Calculated properties

We ran hybrid DFT (HSE06) on ZrSeS [P3m1] and found that its computed lowest direct bandgap is 2.05 eV.
We ran PBE0 on NdScO3 [Pnma] (remark: 4f levels left out) and found that its computed lowest direct bandgap is 6.93 eV. In the lab, NdScO3 (Pnma) shows an optical gap of 5.52 eV (extrapolated as a direct edge, at an unstated temperature, by spectroscopic ellipsometry, on a film).
When orthorhombic Ba2InSbSe5 [Cmc2_1, #36] (r2SCAN+rVV10 optimized structure) is calculated with CAM-B3LYP, the computed lowest direct bandgap is 4.43 eV.
When cubic Na3SbSe4 [I-43m] is calculated with hybrid DFT (HSE06), the computed lowest direct bandgap is 1.93 eV, the computed SOC-corrected band gap is 1.87 eV and the computed lowest direct bandgap including spin-orbit interaction is 1.87 eV.